DFT results

crystal	symmetry	experimental value	functional	remark	E_f [eV/atom]
Bi2O6W	Aea2	Bi2O6W (Pca21): formation enthalpy = -1441 kJ/mol (oxide-melt solution calorimetry)	r2SCAN+U	-	-1.84
cubic BaO3Ti	Pm-3m	BaO3Ti (P4mm): formation enthalpy = -1659.8 kJ/mol (298 K)	r2SCAN meta-GGA	-	-3.45
Ag4Mn3Te8	R-3m	-	r2SCAN+rVV10	-	-0.23
Pt2SiS6	R-3	-	r2SCAN+rVV10	-	-0.57
Cu2LiPd2	Amm2	-	r2SCAN meta-GGA	-	-0.23
Al4GaN5	R3m	-	r2SCAN meta-GGA	-	-1.41
Al2FeMn4O	P-3m1	-	r2SCAN meta-GGA	doubtful	-0.46
F4Rh	Cmmm	-	r2SCAN+rVV10	-	-1.60